Calculated properties

We ran r2SCAN+D3(BJ) on monoclinic C16H6F4N2O2 [P2_1/c] (at 2 GPa) (remark: doubtful: two programs disagree under rVV10) and found that its cell length b is 4.470 Å. In experiments on C16H6F4N2O2 (P21/c), a = 12.708, b = 4.634, c = 11.596 Å (single crystal, 100 K, synchrotron single-crystal X-ray diffraction, on the paper's own axes).
We ran DFT (PBEsol) on orthorhombic KSe (dipotassium diselenide) [Immm] (remark: doubtful) and found that its cell length b is 6.334 Å.
When ZnAuAg3 [Cm] (Cm order with 100% unlike pairs) is calculated with r2SCAN meta-GGA, the cell length b is 4.060 Å, the mass per unit volume is 11.67 g/cc and the mean nearest-neighbor separation is 2.791 Å.